Calculated properties

We ran GGA-PBE on Ni3C (space group R-3c) and found that its total magnetic moment per atom is 0.00 μB per atom.

We ran r²SCAN on NaPF6 (space group R-3) and found that its E_f is -2.93 eV atom⁻¹.

We ran r²SCAN on scandium palladium phosphide (ScPdP) (space group #216) and found that its electronic dielectric constant is 14.76.

We ran r2SCANh on zinc-blende Si₀.₅Ge₀.₅ (space group #216) and found that its calculated energy gap is 1.24 eV. Experimentally, Si0.5Ge0.5 (alloy, amorphous) has an optical gap of 1.43 eV (film, hydrogenated a-Si,Ge:H, about 50 at.% Ge, magnetron sputtered, Tauc plot).

When antifluorite Na₂Se (space group #225) is calculated with GGA-PBE, the volume is 26.6 Å3/atom. Experimentally, it has a volume of 26.31 Å³/atom (diffraction).

We ran r²SCAN on actinium aluminum sulfide (AcAl₃S₆) (space group #146) and found that its E_f is -1.57 eV atom⁻¹.

When the V-Pd compound VPd₂ (space group #71) is calculated with r²SCAN, the E_f is -0.31 eV atom⁻¹.

When sodium iron oxide (NaFeO₂) (space group #92) is calculated with GGA-PBEsol, the a is 5.557 angstrom and the c is 7.079 angstrom. Experimentally, it has a = 5.621, c = 7.365 Å (γ, 1273 K, neutron powder diffraction).

When NaFePO₄ (space group #63) is calculated with GGA-PBE, the E_f is -1.85 eV atom⁻¹.

When potassium neodymium titanium oxide (KNdTiO₄) (space group #129) is calculated with r2SCAN+rVV10, the calculated density is 5.11 g/cm^3 and the decomposition energy ΔE_d (compound minus competing phases) is -36 meV atom⁻¹.

When the Ti-Ir-Zn-Al compound TiIrZnAl (space group #216) is calculated with r2SCANh, the calculated energy gap is 0.83 eV.

We ran r²SCAN on cesium sodium iron oxide (Cs₂NaFe₃O₆) (space group #5) and found that its highest magnetic moment on any atom is 3.59 Bohr magnetons.

We ran PET-OMAD-S (machine-learned potential) on AlBNAs (space group #160) and found that its G_Hill is 88.27 GPa, its Young's modulus (Voigt–Reuss–Hill average) is 220.6 GPa, its C11 is 298.0 GPa, its C12 is 80.59 GPa, its C13 is 64.93 GPa and its C33 is 303.4 GPa.

When iron gallium nitride (Fe₃GaN) (space group #166) is calculated with r²SCAN, the calculated density is 7.49 g/cm^3, the decomposition energy ΔE_d (compound minus competing phases) is 175 meV atom⁻¹, the cohesive energy per atom is 4.41 eV atom⁻¹ and the electronic density of states at the Fermi level N(E_F) is 0.19 per eV per atom.

When LiMgPtGe (space group F-43m) is calculated with r²SCAN, the total magnetic moment per atom is 0.00 μB per atom.

We ran r2SCAN+U on MnWO3F3 (space group P1) and found that its calculated density is 5.48 g/cm^3 and its decomposition energy ΔE_d (compound minus competing phases) is 18 meV atom⁻¹.

When Te₂SeO₇ (space group #31) is calculated with an optimally tuned hybrid with spin-orbit coupling, the calculated energy gap is 5.27 eV.

When K₂Dy₃O(BO₃)₃ (space group #8) is calculated with r²SCAN, the calculated density is 5.35 g/cm^3 and the decomposition energy ΔE_d (compound minus competing phases) is 76 meV atom⁻¹.

When potassium lithium mercury sulfide (KLiHgS₂) (space group #119) is calculated with HSE, the E_f is -0.95 eV atom⁻¹.

We ran rev-vdW-DF2 on Y₂CBr₂ (space group #166) and found that its calculated minimum vertical gap between the valence and conduction bands is 0.88 eV.

We ran r²SCAN on lithium osmium oxide (LiOsO₃) (space group #155) and found that its highest magnetic moment on any atom is 0.95 Bohr magnetons, its μ_0M_s is 0.00 T and its energy advantage of parallel spin alignment over the best alternative arrangement is -176 meV per magnetic atom.

When half-Heusler TaIrGe is calculated with r²SCAN, the E_f is -0.70 eV atom⁻¹.

We ran r2SCAN+rVV10 on the (221) surface of BaBi3 (space group Pm-3m) (another cut) and found that its γ_surf is 0.55 J/m².

We ran GGA-PBEsol on lead ruthenium oxide (PbRuO₃) (space group #221) (at a pressure of 5 GPa) and found that its DOS at E_F is 0.614 states/eV per atom, its spin polarization near the Fermi level is -1.92 % and its maximum atom-resolved spin moment is 0.562 Bohr magnetons.